[OFR2] MgNiO2 (P4/mmm): net spin moment = 0.50 μB/atom
[r2SCAN+rVV10] Be2AlNbN4 (I-42m): net spin moment = 0.00 μB/atom
[r2SCAN] Cu2ZnAl (P4/mmm): net spin moment = 0.00 μB/atom
[r2SCAN+rVV10] InGaHf2Se6 (P3m1): net spin moment = 0.00 μB/atom
[r2SCAN] Be19SiS19 (P3): net spin moment = 0.00 μB/atom
[r2SCAN+rVV10] Cs2Ni33Ge15 (P4/mmm): net spin moment = 0.00 μB/atom
[r2SCAN] Zn7TiTa8O28 (P1) (remark: the magnetic order is undecided): net spin moment = 0.04 μB/atom
[r2SCAN] TiV2Tc2 (I4/mmm): net spin moment = 0.00 μB/atom
[B3LYP] ilmenite NiTiO3 (R-3), -0.5% uniaxial strain along [0001] (remark: not the ground state): net spin moment = 0.40 μB/atom [experiment: unstrained NiTiO3 (R-3): saturation moment per atom 0.446 μB (in a saturating field, 1.5 K, pulsed-field magnetisation)]
[r2SCAN+rVV10] RbKZn3Te4 (Ima2): net spin moment = 0.00 μB/atom
[r2SCAN] NiTa4S8 (P63/mmc): net spin moment = 0.14 μB/atom
[r2SCAN+U] NaTl2NpCl6 (C2/m): net spin moment = 0.40 μB/atom